Calculations on Tm6NpO12 (space group R-3) with HSE06 (remark: 4f levels left out) yield a calculated smallest direct gap of 3.90 eV. Calculations on ordered Si0.75Ge0.25TeI (space group P1) (-2.25% biaxial strain in the (010) plane) with rVV10 yield a min. optical phonon freq. at Γ (imag. as negative) of 32.34 cm⁻¹. With HSE06, we obtain for a Pb_{Na} center (site 2 of 2) in Na2TaBiO6 (space group R3) (1 in 8) (remark: doubtful: it includes the strain energy of another functional's geometry) a substitution energy of 1.89 eV. With r²SCAN+U, we obtain for MnO2 (space group P42/m) (at 300 K) a lattice thermal conductivity along the a axis of 24 W/(m·K), a phonon thermal conductivity along b of 24 W/(m·K) and a κ_ph ∥ c of 94 W/(m·K). In the lab, MnO2 (phase not stated) shows a thermal conductivity of 7.234 W/(m K) (298 K). In the lab, MnO2 (α, I4/m) shows a thermal conductivity of 0.65 W/(m K) (300 K, n-type, hydrothermally synthesized sample). With r2SCAN, we obtain for ordered BaAl0.5Ga1.5Se4 (space group Pm) a ⟨ε_∞⟩ of 5.187 and a long-wavelength refractive index n_∞ averaged over polarisation directions of 2.277. Calculations on In3PO4 (space group P63) with r2SCAN yield a max. EO coefficient r_ij of 6.62 pm/V, a (n³r)_max of 133 pm/V and a maximum electro-optic figure of merit n³r/ε (ε along the field) of 6.80 pm/V. Calculations on NiAs-type MgTe with r²SCAN+rVV10 yield a calculated smallest direct gap of 2.79 eV and a calculated electronic band gap E_g with SOC included of 1.13 eV. As measured, MgTe (F-43m) has a band gap of 3.5 eV (quoted in the Experimental column of Table 1). As measured, MgTe (zincblende, F-43m) has a band gap of 3.4 eV (direct, low temperature). Calculations on Y2Pt3GaSn4 (space group P-4m2) with r2SCAN yield an average interband dielectric loss factor ε″ over the 800–2500 nm band of 26. With GW (G0W0@r²SCAN), we obtain for Ca3Sn2O7 (space group I4/mmm) a calculated minimum direct band gap of 5.115 eV. With r²SCAN+rVV10, we obtain for NaTlAgCl3 (space group P21/m) an atomic volume of 25.6 Å³/atom. Calculations on LiTl2MnI6 (space group P-1) with r²SCAN+U+rVV10 yield a net magnetic moment μ of 0.40 Bohr magnetons per atom. With r²SCAN+rVV10, we obtain for Sr2SbAs2 (space group P4/mbm) a V_zz at the Sr nucleus of -4.59 ×10²¹ V/m², a quadrupole asymmetry parameter for strontium of 0.96, an absolute value of the nuclear quadrupole coupling constant of strontium of 33.9 MHz, a highest nuclear quadrupole resonance frequency of strontium of 5.20 MHz, a V_zz at the Sb nucleus of -33.3 ×10²¹ V/m² and a quadrupole asymmetry parameter for antimony of 0.00. Calculations on a (11-20) slab of AgMgF3 (space group R-3c) (2 F termination above F) with r2SCAN yield an outward relaxation of surface F atoms relative to the slab center of -0.27 Å. With r²SCAN+rVV10, we obtain for InSiTe3 (space group P-31m) (at 300 K) a frequency below which phonons contribute 50% of κ_L of 27 cm⁻¹ and a frequency below which phonons contribute 90% of κ_L of 61 cm⁻¹. With PET-OMat-S (machine-learned potential), we obtain for ordered Ga0.625Al0.375Sb0.5As0.5 (space group Amm2) a min. optical phonon freq. at Γ (imag. as negative) of 50.28 cm⁻¹. Calculations on ordered KFeSe0.5S1.5 (space group P1) with r²SCAN+rVV10 yield a minimum Fe–S interatomic distance of 2.22 Å, a minimum Fe–Se interatomic distance of 2.35 Å and a minimum K–S interatomic distance of 3.24 Å.